Calculations on Ca4GdO(BO3)3 [Cm] with PBE0 yield a unit cell dimension a of 8.088 Å, a lattice constant b of 16.029 Å, a lattice constant c of 3.558 Å and an angle between the a and c axes of 101.35 degrees. In experiments on it, a = 8.105, b = 16.032, c = 3.56 Å (295 K, powder XRD, on the paper's own axes).